When Ag2In2TeSe3 (space group C2) is calculated with r2SCAN+rVV10, the constant-volume heat capacity (Cv, 50 K) is 95.2 J/(mol K), the constant-volume heat capacity (Cv, 100 K) is 152.8 J/(mol K), the constant-volume heat capacity (Cv, 200 K) is 184.8 J/(mol K), the constant-volume heat capacity (Cv, 298 K) is 192.8 J/(mol K), the constant-volume heat capacity (Cv, 600 K) is 197.6 J/(mol K) and the constant-volume heat capacity (Cv, 1000 K) is 199.2 J/(mol K).
We ran DFT-r2SCAN on ScNi4Pd (space group F-43m) and found that its energy above hull (E_hull) is 18 meV per atom, its cohesive energy of the solid is 4.81 eV/atom, its electronic DOS g(EF) is 0.87 per eV per atom, its band value of the electronic specific heat coefficient is 12.24 mJ/(mol K²) and its density ρ is 8.45 g/cm3.
We ran DFT-r2SCAN on V4Ni15Cu (space group P4/mmm) and found that its energy above hull (E_hull) is 33 meV per atom, its cohesive energy of the solid is 4.76 eV/atom, its electronic DOS g(EF) is 0.64 per eV per atom, its band value of the electronic specific heat coefficient is 30.4 mJ/(mol K²) and its density ρ is 8.77 g/cm3.
As measured, AgInTe2 (I-42d) has a cohesive energy of 2.68 eV per atom (heat of atomization). As measured, AgInTe2 (chalcopyrite, I-42d) has a density of 6.12 g/cm³ (X-ray). As measured, AgInTe2 (I-42d) has a formation enthalpy of -115.1 kJ/mol, or -0.2982 eV/atom (powder, 298 K, solid-state EMF at 420-489 K). When silver indium telluride (AgInTe2) (space group R3m) is calculated with r2SCAN+rVV10, the energy above hull (E_hull) is 63 meV per atom, the cohesive energy of the solid is 2.97 eV/atom, the electronic DOS g(EF) is 0.13 per eV per atom, the band value of the electronic specific heat coefficient is 1.20 mJ/(mol K²), the density ρ is 5.91 g/cm3 and the formation energy per atom including spin-orbit coupling is -0.259 eV/atom.
When Y2Cu3GaAl4 (space group P-4m2) is calculated with DFT-r2SCAN, the energy above hull (E_hull) is 46 meV per atom, the cohesive energy of the solid is 4.20 eV/atom, the electronic DOS g(EF) is 0.34 per eV per atom, the band value of the electronic specific heat coefficient is 8.0 mJ/(mol K²) and the density ρ is 5.20 g/cm3.
We ran DFT-r2SCAN on Au3In2Si (space group Cmcm) and found that its energy above hull (E_hull) is 40 meV per atom, its cohesive energy of the solid is 3.44 eV/atom, its electronic DOS g(EF) is 0.26 per eV per atom, its band value of the electronic specific heat coefficient is 3.66 mJ/(mol K²), its density ρ is 11.49 g/cm3 and its formation energy per atom including spin-orbit coupling is -0.169 eV/atom.
We ran PBEsol+DMFT on HfZr2Ni4Ge4 (space group Immm) and found that its Sommerfeld constant is 11.54 mJ/(mol K²).
When nickel disilicide (NiSi2) (space group Fm-3m) is calculated with r2SCAN, harmonic, at constant volume, the r2SCAN harmonic phonon heat capacity at 298 K is 63.6 J/(mol K).
We ran DFT-r2SCAN on La2Cu3InGe4 (space group P-4m2) and found that its energy above hull (E_hull) is 41 meV per atom, its cohesive energy of the solid is 4.28 eV/atom, its electronic DOS g(EF) is 0.16 per eV per atom, its band value of the electronic specific heat coefficient is 3.7 mJ/(mol K²) and its density ρ is 7.47 g/cm3.
We ran DFT-r2SCAN on YPO (space group Pnma) and found that its energy above hull (E_hull) is 90 meV per atom, its cohesive energy of the solid is 5.95 eV/atom, its electronic DOS g(EF) is 0.002 per eV per atom, its band value of the electronic specific heat coefficient is 0.012 mJ/(mol K²) and its density ρ is 5.18 g/cm3.
When Hf3Zr4TaN8 (space group R-3m) is calculated with DFT-r2SCAN, the energy above hull (E_hull) is 84 meV per atom, the cohesive energy of the solid is 7.31 eV/atom, the electronic DOS g(EF) is 0.33 per eV per atom, the band value of the electronic specific heat coefficient is 12.5 mJ/(mol K²), the density ρ is 10.6 g/cm3 and the formation energy per atom including spin-orbit coupling is -1.804 eV/atom.
When Ni2Mn3O8 (space group C2/m) is calculated with r2SCAN+U, the S_vib(50 K) is 5 J/(mol K), the S_vib(100 K) is 31 J/(mol K), the S_vib(200 K) is 110 J/(mol K), the S_vib(298 K) is 190 J/(mol K), the S_vib(600 K) is 377 J/(mol K) and the S_vib(1000 K) is 533 J/(mol K).
We ran DFT-r2SCAN on Pd4Bi3 (space group I4/mmm) and found that its energy above hull (E_hull) is 85 meV per atom, its cohesive energy of the solid is 3.52 eV/atom, its electronic DOS g(EF) is 0.28 per eV per atom, its band value of the electronic specific heat coefficient is 4.62 mJ/(mol K²), its density ρ is 12.4 g/cm3 and its formation energy per atom including spin-orbit coupling is -0.127 eV/atom.
When RuPt (space group P-6m2) is calculated with PBEsol+DMFT, the Sommerfeld constant is 7.962 mJ/(mol K²).
When LaRu2SbN (space group Cmcm) is calculated with DFT-r2SCAN, the energy above hull (E_hull) is 64 meV per atom, the cohesive energy of the solid is 5.42 eV/atom, the electronic DOS g(EF) is 0.34 per eV per atom, the band value of the electronic specific heat coefficient is 4.00 mJ/(mol K²), the density ρ is 8.78 g/cm3 and the formation energy per atom including spin-orbit coupling is -0.648 eV/atom.
We ran DFT-r2SCAN on RbBa2Bi2O7 (space group I4mm) and found that its energy above hull (E_hull) is 0.0 meV per atom, its cohesive energy of the solid is 4.33 eV/atom, its electronic DOS g(EF) is 0.11 per eV per atom, its band value of the electronic specific heat coefficient is 3.1 mJ/(mol K²), its density ρ is 7.17 g/cm3 and its formation energy per atom including spin-orbit coupling is -1.813 eV/atom.